First-principles data

According to r²SCAN+rVV10, harmonic, at constant volume, sphalerite (ZnS) has a CV(298 K) from r2SCAN harmonic phonons of 44.8 J/(mol K). Experiment gives it a heat capacity of 46 J/(mol K) (298.15 K, evaluated table of thermochemical data).